formula & space group & case & theory & remark & result & lab value \\
\hline
MnRh$_{2}$O$_{6}$ & #136 & - & HSE06 & - & theoretical gap of one spin 2.21 eV & - \\
K$_{3}$Ag$_{2}$PdF$_{9}$ & #164 & - & r2SCAN & - & energy above hull 18 meV/atom; cohesive energy 3.44 eV/atom; density 4.18 g/cm³ & - \\
MoO$_{3}$ & #63 & +0.8% biaxial strain in the (100) plane & LDA & - & volume 12.1 Å³/atom & unstrained MoO3 (Pnma): volume 12.69 Å³/atom (diffraction) \\
TiHS & #187 & - & r2SCAN & - & net magnetic moment 0.00 μB/atom & - \\
Mg$_{2}$Sc$_{7}$InTiTe$_{14}$Se$_{2}$ & #160 & copper at an interstitial site & r2SCAN & in a cell of 27 atoms, may include the filling of a band & binding energy of one added Cu atom -0.03 eV & - \\
La4BiSe3 & Pmmm & - & r²SCAN+rVV10 & - & plasma frequency 3.98 eV; rms Fermi velocity 5.88 ×10⁵ m/s; resistivity times mean free path 18.8 ×10⁻¹⁶ Ω m²; lowest plasma frequency 3.10 eV; highest plasma frequency 4.60 eV; resistivity times mean free path along best axis 14.7 ×10⁻¹⁶ Ω m² & - \\
ZnHPO$_{4}$·H$_{2}$O & #1 & - & r²SCAN+rVV10 & - & shear modulus 17 GPa; Young's modulus 45 GPa & - \\
MoSi$_{2}$N$_{4}$/MoS$_{2}$ van der Waals heterostructure & - & - & HSE06 with r²SCAN's spin-orbit shift & - & theoretical lower sheet's gap 2.07 eV; theoretical upper sheet's gap 2.40 eV & - \\